When copper(I) tetracyanoborate in P-43m, cubic (-2.4% biaxial strain in the (001) plane) is calculated with r2SCAN, the lowest zone-center optical phonon frequency (negative if imaginary) is 77.71 1/cm, the mean clamped-ion dielectric constant is 3.141, the isotropically averaged refractive index n(λ → ∞) is 1.772 and the extraordinary minus ordinary refractive index is 0.048.

When AgIn2Sb in P4/mmm, tetragonal is calculated with PBEsol, the volume is 25.1 Å3/atom.

When Ti3As4 in I-43d is calculated with PBEsol, the E_form is -0.69 eV per atom.

We ran r2SCAN on Cu3Zn2O5 in P1 and found that its E_form is -1.07 eV per atom.

When a (001)-oriented T-lanthanum cuprate surface in I4/mmm, tetragonal (O-terminated, with La beneath) is calculated with r2SCAN, the change in distance of the outermost O atoms from the slab midplane on relaxation is -0.10 angstrom.

We ran r2SCAN on ScRh4Sn2 in R-3m, rhombohedral and found that its Sc 3d PDOS per atom integrated over occupied states is 1.8, its EF-referenced center of mass of the occupied Sc 3d partial DOS is -2.90 eV, its Rh 4d PDOS per atom integrated over occupied states is 8.5, its EF-referenced center of mass of the occupied Rh 4d partial DOS is -2.36 eV, its Sn 5s PDOS per atom integrated over occupied states is 1.3 and its EF-referenced center of mass of the occupied Sn 5s partial DOS is -8.22 eV.

When BaAcPSe in R3m is calculated with r2SCAN with spin–orbit coupling, the spin-orbit splitting energy Δ0 of the valence band is 0.19 eV, the spin-orbit-induced spin splitting in the valence band is 48 meV, the spin-splitting parameter α of the valence band is 0.75 eV Å, the spin-orbit-induced spin splitting in the conduction band is 3 meV and the conduction-band spin-splitting constant α is 0.23 eV Å.

We ran HSE06 on Mg2RhBi in P4/mmm, tetragonal and found that its calculated Eg (with SOC) is 0.00 eV.

When Pb2ZrTiO6 (100) [perovskite (110)] grown on Sc2Te3 (001) is calculated with r2SCAN+rVV10, the shortest nearest-neighbor distance across the interface is 1.90 angstrom.

When NaClO2·3H2O in P-1 is calculated with r2SCAN+rVV10 and r2SCAN, the strongest IR peak position is 3333 1/cm, the infrared intensity IIR of the strongest IR-active phonon is 1557 km/mol, the total intensity of the IR-active modes is 9335 km/mol and the highest polar LO phonon frequency is 3641 1/cm.

We ran r2SCAN+rVV10 on Cs2CrRhS4 in C2/c, monoclinic and found that its Cs 5p PDOS per atom integrated over occupied states is 6.0, its centre of gravity of the occupied Cs 5p states with respect to the top of the valence band is -8.83 eV, its Cr 3d PDOS per atom integrated over occupied states is 5.1, its centre of gravity of the occupied Cr 3d states with respect to the top of the valence band is -3.03 eV, its Rh 4d PDOS per atom integrated over occupied states is 8.0 and its centre of gravity of the occupied Rh 4d states with respect to the top of the valence band is -2.94 eV.

We ran r2SCAN on amorphous Al61Hf27Ti12 oxide (remark: a learned potential made the glass) and found that its static dielectric constant is 13.283.

We ran PBEsol on ordered Sc0.6In0.4N in R-3m, rhombohedral and found that its harmonic average of the effective mass of holes over crystal directions is 0.403 m0, its modulus of rigidity (Hill average) is 118.8 GPa, its Hill Young's modulus EH is 297.3 GPa, its C11 is 395.5 GPa and its C12 is 113.2 GPa.

When YSc2AuO in P4/mmm is calculated with r2SCAN, the mean ε2 over 800–2500 nm (interband only, no Drude term) is 22.

We ran r2SCAN+U and HSE06 on ZnFeVO4 in C2/m, monoclinic and found that its high-frequency dielectric constant is 4.89, its ionic contribution to the dielectric constant is 9.28, its refractive index n is 2.21, its optical anisotropy Δn is 0.052, its reflectance in the transparent region below the gap is 0.142 and its electronic contribution to the polarizability is 10.1 Å³ per formula unit.

When Mg3Pt4In8 in Pm-3m, cubic is calculated with r2SCAN+rVV10, the E_form is -0.37 eV per atom.

When CsTlTiI6 in P312, trigonal is calculated with r2SCAN+rVV10, the Ti-site Vzz is -0.34 ×10²¹ V/m², the EFG asymmetry (Ti) is 0.00, the size of the Ti NMR quadrupolar coupling CQ is 2.00 MHz, the Ti NQR frequency ν_NQR (highest line) is 0.429 MHz, the I-site Vzz is 28.7 ×10²¹ V/m² and the EFG asymmetry (I) is 0.39.

When La2ZnSb in Amm2 is calculated with r2SCAN+rVV10, the density of states at the Fermi level with spin-orbit coupling is 0.74 per eV per atom.

We ran G0W0+BSE on Li6TaBiO8 in Fmm2, orthorhombic (-3% uniaxial strain along [010]) and found that its binding energy of the lowest Q = 0 exciton is 1.349 eV, its first bright exciton energy EX is 3.432 eV and its index of refraction at 589 nm (excitons included) is 1.987.

When V3Sb on O-terminated diamond(111) is calculated with r2SCAN with HSE06 band edges (remark: this method failed its lab check), the φBn is 3.34 eV and the φBp is 1.96 eV.

When Cs4Mo5O15(P2O7) in C2221, orthorhombic is calculated with r2SCAN, the average Bader volume of Cs is 37.4 Å3, the average Bader volume of Mo is 9.5 Å3, the average Bader volume of P is 2.8 Å3 and the average Bader volume of O is 16.9 Å3.

When Ba2Sr2Ca3 in P-1, triclinic is calculated with r2SCAN, the elastic constant C45 is 2.4 GPa, the elastic constant C46 is 2.9 GPa and the elastic constant C56 is 0.3 GPa.

When Ti4CuGaN2 in P-6m2, hexagonal is calculated with r2SCAN, the Ti 3d contribution to N(EF) in states per eV per Ti atom is 0.85, the Cu 3d contribution to N(EF) in states per eV per Cu atom is 0.22, the Ga 4s contribution to N(EF) in states per eV per Ga atom is 0.011, the Ga 4p contribution to N(EF) in states per eV per Ga atom is 0.13 and the N 2p contribution to N(EF) in states per eV per N atom is 0.055.

We ran r2SCAN on HfZr3Sb2P2 in P3m1, trigonal and found that its incompressibility is 122 GPa.

When Ni7Ge in Fm-3m, cubic is calculated with r2SCAN, the abs. cross section per particle volume (small sphere in water, 400–700 nm) is 16 μm²/μm³ and the abs. cross section per particle volume (small sphere in water, 700–1350 nm) is 3.4 μm²/μm³.

When huanghoite (BaCe(CO3)2F) is calculated with HSE06, the calculated bandgap is 4.61 eV.

When jarosite-type KFe3(SeO4)2(OH)6 is calculated with r2SCAN+U, the incompressibility is 54 GPa.

We ran r2SCAN with HSE06 band edges on a N self-interstitial (N_i) in α-strontium cyanamide and found that its no-phonon line energy for hole trapping by the defect in charge state -1 is 2.66 eV and its reorganisation energy λ for hole capture by a centre of charge -1 is 1.91 eV.

We ran PBEsol on a (100)-oriented NiAl2 surface in Immm, orthorhombic (4.7 Å film) and found that its WF is 4.52 eV.

When LiSrLa3MnO8 in Amm2, orthorhombic is calculated with HSE06, the size of the largest magnetic moment inside any manganese atomic sphere is 2.54 μB. As measured, LiSrLa3MnO8 (alloy, I4/mmm) has an ordered moment of 2.3 μB (for Mn, 2 K, neutron powder diffraction).

When NbO (100) grown on bcc W (100) is calculated with r2SCAN+rVV10, the work of separation W_sep is 4.90 J/m², the shortest nearest-neighbor distance across the interface is 2.23 angstrom and the ΔΦ (NbO relative to W) is -0.956 eV.

When NaCdScF6 in P42nm, tetragonal is calculated with r2SCAN shifted to the HSE06 gap, the long-wavelength refractive index is 1.46, the high-frequency dielectric constant is 2.14, the optical constant n at 589 nm is 1.47, the zero-frequency electronic birefringence Δn(0) is 0.026, the refractive-index anisotropy at 589 nm is 0.027 and the Vd is 76.